Computed values

Within r²SCAN, Zn$_{2}$Ag$_{2}$MgBa in P-3m1 is found to have an unscreened Drude plasma energy of 5.18 eV, a minimum unscreened plasma energy over polarizations of 2.56 eV, an energy of the lowest plasmon mode of 8.34 eV, a plasmonic figure of merit −ε′/ε″ at 633 nm of 0.86, a solar absorptance at zero transmittance of 32 % and a light transmittance τ$_{v}$ of a 10 nm layer of 36 %.

PdAu3Zn in P-1 was studied in r²SCAN, where its elastic stiffness constant C$_{44}$ equals 20.5 GPa, its elastic stiffness constant C$_{55}$ equals 30.0 GPa, its elastic stiffness constant C$_{66}$ equals 21.8 GPa, its elastic stiffness constant C$_{14}$ equals -1.3 GPa, its elastic stiffness constant C$_{15}$ equals 10.1 GPa and its elastic stiffness constant C$_{16}$ equals -11.3 GPa.

the InGaN (In fraction 0.125)/In$_{0.1875}$Al$_{0.4375}$Ga$_{0.375}$N heterojunction (substrate: GaN(0001)) was studied in HSE06+SOC (remark: this method failed a lab check: barrier for holes), where its valence band offset (In$_{0.125}$Ga$_{0.875}$N relative to In$_{0.1875}$Al$_{0.4375}$Ga$_{0.375}$N) equals 0.206 eV.

Within r²SCAN, MgSnGeO5 in C2/c is found to have an electron effective mass of 0.31 m_e.

Zn$_{2}$Cd$_{3}$Se$_{2}$Te$_{3}$ in R3m (-1.5% (0001) biaxial strain) was studied in Stillinger-Weber (force field), where its lowest ω$_{opt}$(Γ) (< 0 if imaginary) equals 34.47 1/cm.

Within r²SCAN, LaCo9Si4 in I4/mcm is found to have an average Bader charge of La of 1.58 e, an average Bader charge of Co of -0.22 e and an average Bader charge of Si of 0.10 e.

Within DD-RSH-CAM, Mg$_{4}$Bi$_{2}$O$_{9}$ in P-3c1 is found to have a calculated E$_{g}$ (DD-RSH-CAM) of 4.03 eV.

Within r²SCAN, ordered Ga$_{0.2}$Al$_{0.8}$ in I4/mmm is found to have a Drude plasma frequency of 11.49 eV, an rms electron group velocity at E$_{F}$ of 15.1 ×10⁵ m/s, a ρλ of 5.96 ×10⁻¹⁶ Ω m², an ω$_{p}$,min of 11.40 eV, a maximum plasma energy ħω_p of 11.54 eV and a ρλ product along the best axis of 5.91 ×10⁻¹⁶ Ω m².

PdNa$_{2}$Se$_{2}$ in Cmc2$_{1}$ was studied in r²SCAN (remark: signs depend on the cell's orientation), where its e$_{15}$ equals -0.11 C m⁻², its e$_{24}$ equals -0.07 C m⁻², its e$_{31}$ equals 0.02 C m⁻², its e$_{32}$ equals 0.08 C m⁻² and its e$_{33}$ equals -0.02 C m⁻².

Within r2SCAN shifted to the HSE06 gap, AlBeH$_{5}$ in P2$_{1}$ is found to have a long-wavelength limit of the optical refractive index n$_{∞}$ of 1.81, an ε$_{inf}$ of 3.26, a n(589 nm) of 1.84, an optical birefringence (λ → ∞) of 0.040, a refractive-index anisotropy at 589 nm of 0.045 and a V$_{d}$ of 31.

Within LDA, Fe$_{5}$Hf in F-43m (+1.2% [110] uniaxial strain) is found to have a net spin moment of 1.71 μB per atom.

Within r²SCAN, Sr2AgGa4Al3 in P-4m2 is found to have a ρ$_{calc}$ of 5.00 g/cm3.

Within r²SCAN, Cu$_{2}$PbO$_{2}$ in C2/c is found to have a rigidity modulus of 19.6 GPa, an E of 52.8 GPa, a transverse contraction ratio of 0.35, a ρ$_{calc}$ of 8.09 g/cm3, a K of 53.1 GPa and a universal anisotropy of 0.73.

In the lab, KF (Fm-3m) shows a refractive index of 1.362 (at 589 nm). Within BLYP, B1 KF (remark: of the electrons alone, at long wavelengths) is found to have a refractive index n of 1.39 and an optical birefringence of 0.000.

As measured, Cs2ZnSn3Se8 (P212121) has a volume of 32.44 Å³/atom (293 K, diffraction). Within optB88-vdW, Cs2ZnSn3Se8 in No. 19 is found to have a volume of 33.0 Å3/atom.

Within HSE06+SOC, ZnCd$_{2}$Te$_{2}$Se in Cmc2$_{1}$ is found to have an intrinsic conductivity normalised by the relaxation time τ at 900 K of 0.00029 ×10¹⁸ per Ω m s.

Y$_{2}$LuLaO$_{6}$ in Pm (+1% [100] uniaxial strain) was studied in HSE06+BSE, where its real part of the complex refractive index at 589 nm with excitonic effects equals 2.146.

WSeS in P-3m1 (at T = 600 K) was studied in r2SCAN+rVV10, where its 3rd-order/2nd-order force ratio in percent for thermal displacements with classical statistics equals 17, its 4ph percentage of the scattering rate of heat-carrying modes equals 9 and its percentage of lattice thermal conductivity from wave-like tunnelling equals 0.00.

Within r2SCAN+SOC, BaAs$_{2}$ in P2$_{1}$/c is found to have a valence-band spin splitting Δ$_{v}$ of 0.00 meV, a spin-splitting coefficient α$_{VB}$ of 0.00 eV Å, a SOC-induced conduction-band spin splitting of 0.00 meV and a CB spin-splitting coefficient α of 0.00 eV Å.

Within r²SCAN, Zn$_{2}$Au$_{2}$AgCu$_{2}$ in C2/m is found to have a ⟨ε$_{2}$^inter⟩ (800–2500 nm) of 46.

Within HSE06, ordered TiGa$_{0.5}$Al$_{1.5}$ in R-3m (remark: without LO-TO splitting) is found to have a highest phonon wavenumber at q = 0 (without LO–TO splitting) of 547 1/cm.

Zr4CoAg in P4/mcc was studied in r²SCAN, where its average Bader charge of Zr equals 0.79 e, its average Bader charge of Co equals -1.90 e and its average Bader charge of Ag equals -1.25 e.

In2GaAlTe4 in C2 was studied in WC, where its harmonic mean of the directional hole effective masses equals 0.580 m_e.

Within r²SCAN, CuPt$_{6}$Cr in Fm-3m (remark: metallic, and in good metals electrons carry most of the heat) is found to have a Pugh's ductility index (B/G) of 2.67, a longitudinal acoustic velocity of 4.44 km/s, a transverse wave speed c$_{T}$ of 2.22 km/s, an average sound speed v$_{avg}$ of 2.49 km/s, a θ$_{D}$ of 303 K and a minimum lattice thermal conductivity κ$_{min}$ of 0.83 W/(m·K).